{"formula": "Ba5Nb4O15", "sg": "P-3m1", "measured": "volume 14.28 Å³/atom (298 K, diffraction)", "xc": "BEEF-vdW", "V/N [Å³ per atom]": 14.9}
{"formula": "Au-Ag-In-Sn compound Au3AgIn3Sn2", "sg": "C2221, no. 20", "xc": "HSE06 hybrid DFT", "computed band gap [eV]": 0.00}
{"formula": "Cu2PtAl", "sg": "I-4m2", "xc": "r2SCAN meta-GGA", "minimum copper–aluminum bond distance d_min [Å]": 2.63, "distance between nearest copper atoms [Å]": 2.63, "minimum copper–platinum bond distance d_min [Å]": 2.63}
{"formula": "indium tantalum sulfide InTa2S4", "sg": "Imm2, no. 44", "xc": "r2SCAN meta-GGA", "free-carrier plasma energy without interband screening [eV]": 2.38, "lowest bare plasma energy over all polarisations [eV]": 0.34, "lowest-energy plasmon [eV]": 20.31, "solar-weighted absorptance of an optically thick sample [%]": 68, "daylight transmission at 10 nm thickness [%]": 52, "spectral width of the hyperbolic regime [eV]": 0.48}
{"formula": "Ca2AuO2Br", "sg": "R-3m, no. 166", "case": "-1.5% biaxial strain in the (0001) plane", "xc": "HSE06 hybrid DFT", "computed band gap [eV]": 4.02}
{"formula": "lead cadmium bromide Pb2CdBr6", "sg": "P-3, no. 147", "xc": "HSE06 hybrid DFT", "computed smallest direct gap [eV]": 3.98, "computed SOC-corrected band gap [eV]": 3.44, "computed Eg^dir (with SOC) [eV]": 3.46}
{"formula": "Pd-In compound Pd3In", "sg": "Pmmn, no. 59", "case": "(100) surface plane, 6.9 Å film", "xc": "PET-OMat-S (machine-learned potential)", "specific surface energy [J/m²]": 1.10}
{"formula": "ordered ZnSe0.5S0.5", "sg": "R3m, no. 160", "case": "Al substitutional on Zn, site 3a at 0 0 0", "xc": "r2SCAN with HSE06 band edges", "charge-state transition level (+/0) referenced to the VBM [eV]": 2.58, "charge-state transition level (+/0) under the CBM [eV]": 0.03}
{"formula": "Ca-Ag-Zn compound Ca4AgZn3", "sg": "Pmm2, no. 25", "xc": "r2SCAN meta-GGA", "⟨q_Bader⟩(Ca) [e]": 1.32, "⟨q_Bader⟩(Ag) [e]": -1.49, "⟨q_Bader⟩(Zn) [e]": -1.26}
{"formula": "lanthanum copper oxide LaCuO2", "sg": "P63/mmc, no. 194", "case": "at 600 K", "xc": "r2SCAN meta-GGA", "cubic anharmonic force as a percentage of the harmonic force at classical thermal displacements": 28, "four-phonon scattering as a percentage of all scattering of heat-carrying phonons": 25, "percent of lattice heat conduction due to interband phonon tunneling": 4}
{"formula": "V-Co-Al compound VCo3Al2", "sg": "P4/mmm, no. 123", "case": "+2.4% uniaxial strain along [001]", "xc": "HSE06 hybrid DFT", "near-Fermi-level density of states (DOS, window half-width ≈ 0.2 eV) [states/eV per atom]": 0.284, "spin polarization P close to the Fermi level [%]": 53.06, "highest spin magnetic moment among all atomic sites [μ_B]": 1.554}
{"formula": "sodium lutetium sulfide NaLuS2", "sg": "R-3m, no. 166", "case": "S vacancy", "xc": "HSE06 hybrid DFT", "remark": "further charges may be stable", "charge-state transition level (2+/+) referenced to the VBM [eV]": 1.83, "charge-state transition level (2+/+) under the CBM [eV]": 1.45, "charge-state transition level (+/0) referenced to the VBM [eV]": 2.56, "charge-state transition level (+/0) under the CBM [eV]": 0.71}
{"formula": "Sm2InGe2", "sg": "P4/mbm", "xc": "r2SCAN meta-GGA", "lightness in the CIE L*a*b* color space": 78, "CIE a*": 3, "CIELAB b*": 0.00, "colour coordinate C* (CIELAB)": 3}
{"formula": "Yb-In compound YbIn2", "sg": "P63/mmc, no. 194", "xc": "r2SCAN+rVV10", "computed band gap [eV]": 0.00}
{"formula": "double perovskite Cs2AgScBr6", "xc": "HSEsol", "computed smallest direct gap [eV]": 4.250}
{"formula": "Ba-Au compound BaAu3", "sg": "Pmmm, no. 47", "xc": "r2SCAN meta-GGA", "density of states at the Fermi level [per eV per atom]": 0.24}
{"formula": "Ca3PbO5", "sg": "P-43m", "xc": "GGA-PBEsol", "computed smallest direct gap [eV]": 0.869}
{"formula": "UAsP", "sg": "P4/nmm, no. 129", "xc": "r2SCAN meta-GGA", "electronic density of states N(EF) with SO coupling [per eV per atom]": 0.47}
{"formula": "zirconium titanium telluride ZrTi2Te6", "sg": "P-31m, no. 162", "case": "sheet, 1 layer", "xc": "SCAN+rVV10", "near-Fermi-level density of states (DOS, window half-width ≈ 0.2 eV) [states/eV per atom]": 0.428}
{"formula": "barium iridium tin antimonide BaIr2SnSb", "sg": "P21/m, no. 11", "xc": "r2SCAN meta-GGA", "barium electric field gradient (Vzz) [×10²¹ V/m²]": 3.52, "ηQ(Ba)": 0.67, "magnitude of the Ba quadrupole coupling constant [MHz]": 20.1, "maximum barium nuclear quadrupole resonance (NQR) frequency [MHz]": 10.8, "tin electric field gradient (Vzz) [×10²¹ V/m²]": -8.84, "ηQ(Sn)": 0.01}
{"formula": "praseodymium zinc titanium fluoride PrZn8Ti7F48", "sg": "R-3, no. 148", "xc": "r2SCAN meta-GGA", "V/N [Å³ per atom]": 13.3}
{"formula": "Y2HfO5", "sg": "Pnma", "xc": "r2SCAN meta-GGA", "Y-projected ⟨ωph⟩ [cm⁻¹]": 183, "Hf-projected ⟨ωph⟩ [cm⁻¹]": 182, "O-projected ⟨ωph⟩ [cm⁻¹]": 425}
{"formula": "wurtzite BeO", "case": "F substitutional on O next to a F substitutional on O", "xc": "HSE06 hybrid DFT", "metastable charge-state transition level (2+/+) referenced to the VBM [eV]": 6.90, "metastable charge-state transition level (2+/+) under the CBM [eV]": 2.67, "metastable charge-state transition level (+/0) referenced to the VBM [eV]": 6.56, "metastable charge-state transition level (+/0) under the CBM [eV]": 3.02, "metastable charge-state transition level (0/-) referenced to the VBM [eV]": 8.22, "metastable charge-state transition level (0/-) under the CBM [eV]": 1.36}
{"formula": "Cu3Au-type Ni3Sn", "case": "Ge substitutional on Ni, 1 in 24", "xc": "r2SCAN+rVV10", "ΔE_sub [eV]": 0.80}
{"formula": "Sr-Ni-Al compound SrNi2Al5", "sg": "Immm, no. 71", "xc": "r2SCAN meta-GGA", "absorptive part of the interband relative permittivity at 0.5 eV": 46, "absorptive part of the interband relative permittivity at 0.75 eV": 44, "absorptive part of the interband relative permittivity at 1 eV": 33, "absorptive part of the interband relative permittivity at 1.25 eV": 25, "absorptive part of the interband relative permittivity at 1.5 eV": 18, "absorptive part of the interband relative permittivity at 2 eV": 16}
{"formula": "Ca2GaGe3", "sg": "Fmmm", "xc": "r2SCAN meta-GGA", "4s orbital population per Ga atom (occupied states)": 1.2, "Ga 4s-band center vs. EF (occupied states) [eV]": -7.21, "4p orbital population per Ga atom (occupied states)": 2.5, "Ga 4p-band center vs. EF (occupied states) [eV]": -3.49, "4s orbital population per Ge atom (occupied states)": 1.4, "Ge 4s-band center vs. EF (occupied states) [eV]": -8.83}
{"formula": "Ba-Sr-Ga-Sn compound BaSr2Ga2Sn2", "sg": "Immm, no. 71", "xc": "r2SCAN meta-GGA", "real part ε1 of the complex permittivity for 633 nm light": 10, "imaginary part of the relative permittivity at 633 nm": 15}
{"formula": "lanthanum cobalt oxide La2CoO5", "sg": "Pnma, no. 62", "xc": "r2SCAN+U", "average QTAIM atomic volume of La [Å³]": 18.7, "average QTAIM atomic volume of Co [Å³]": 8.7, "average QTAIM atomic volume of O [Å³]": 14.6}
{"formula": "NaCdVO4", "sg": "Cmcm", "case": "electrons", "xc": "r2SCAN+SOC", "maximum power factor divided by relaxation time at 300 K [×10¹⁰ W/(m K² s)]": 14, "maximum power factor divided by relaxation time at 600 K [×10¹⁰ W/(m K² s)]": 23, "maximum power factor divided by relaxation time at 900 K [×10¹⁰ W/(m K² s)]": 22}
{"formula": "silver bismuth chromium oxide AgBiCr2O8", "sg": "P-3m1, no. 164", "xc": "r2SCAN meta-GGA", "3d orbital population per Cr atom (occupied states)": 3.9, "centroid of the occupied Cr 3d PDOS (E_VBM = 0) [eV]": -4.33, "2p orbital population per O atom (occupied states)": 4.7, "centroid of the occupied O 2p PDOS (E_VBM = 0) [eV]": -2.92}
{"formula": "magnesium zirconium nitride MgZrN2", "sg": "I41/amd, no. 141", "case": "Li substitutional on Mg", "xc": "r2SCAN with HSE06 band edges", "charge-state transition level (0/-) referenced to the VBM [eV]": 0.00, "charge-state transition level (0/-) under the CBM [eV]": 1.59}
{"formula": "sternbergite (AgFe2S3)", "case": "at 300 K", "xc": "r2SCAN meta-GGA", "phonon frequency below which 50% of the heat is carried [cm⁻¹]": 25, "phonon frequency below which 90% of the heat is carried [cm⁻¹]": 105}